Calculated properties

crystal, symmetry, case, method, mean atomic volume [A^3/atom], measured
TiTaAl2, P4/mmm, -, LDA, 15.7, -
Na3Hg5Sb, P63/mcm, -, r2SCAN, 25.4, -
Mn3Nb6O11, P-3m1, -, r2SCAN, 12.2, -
MoSI, F-43m, -, HSEsol, 22.5, -
CeIrSi, P213, -, PBE, 21.1, volume = 20.75 Å³/atom (diffraction)
YPt5, P63mc, -, r2SCAN, 17.6, -
ScInN2, R-3m, -, PBEsol, 11.9, -
2H-LiTaS2, -, -, r2SCAN, 15.7, -
bcc niobium, -, at 2 gigapascals, BLYP, 18.6, Nb (Im-3m) at ambient pressure: volume = 17.98 Å³/atom (diffraction)
CaZn2Sb2, P-3m1, under biaxial strain of -0.5% in the (0001) plane, SevenNet-l3i5 (machine-learned potential), 26.1, unstrained CaZn2Sb2 (P-3m1): volume = 25.50 Å³/atom (diffraction)
Li4BaCu3, P-62m, -, r2SCAN, 21.4, -
LaCoGe, P4/nmm, -, r²SCAN+rVV10, 20.6, volume = 20.60 Å³/atom (diffraction)
TaWMo, P3m1, -, AM05, 16.0, -
titanium trichloride, C2/m, -, r²SCAN+rVV10, 22.8, volume = 23.39 Å³/atom (diffraction)
Na7CdPb, F222, -, r2SCAN, 34.1, -
KIrTe2, P-3m1, -, r2SCAN, 28.2, -
zinc-blende AlP, F-43m, +2% biaxial strain in the (111) plane, PET-OMat-S (machine-learned potential), 21.5, -
silicon carbide, P63/mmc, -, PBEsol, 8.3, SiC (R3m): volume = 10.34 Å³/atom (diffraction)
KSnP, R3m, -, r²SCAN+rVV10, 29.1, -
alpha-ThSi2-type lanthanum disilicide, I41/amd, -, PBE, 21.8, -
potassium metaantimonate, I4132, -, r2SCAN, 14.9, KSbO3 (R-3): volume = 15.11 Å³/atom (diffraction)
MnZnAl, I4mm, -, r2SCAN, 14.2, -
MnAgZn, Pnma, -, r2SCAN, 15.6, -
IrBr2F2, Cmmm, -, rev-vdW-DF2, 18.0, -
Fe7Co, Im-3m, -1.2% biaxial strain in the (001) plane, PET-OMat-S (machine-learned potential), 11.3, -
Ga2SnGe2Te3, R3m, -, r²SCAN+rVV10, 29.8, -
Cl, Cmce, no spin, r²SCAN+U, 27.9, "Cl (Cmce): volume = 27.53 Å³/atom (22 K, diffraction)"
InGa2AlAs4, I-42m, -, PBEsol, 24.0, -
Zn2SeTe, P-4m2, -2.4% biaxial strain in the (001) plane, PBE, 25.8, -
NbNBr2, Cmcm, -, r²SCAN+D4, 30.6, -
L12 AuCu3, Pm-3m, -, PBEsol, 12.8, volume = 13.08 Å³/atom (diffraction)
Nb4TcSi3, I4/mcm, -, r2SCAN, 15.5, -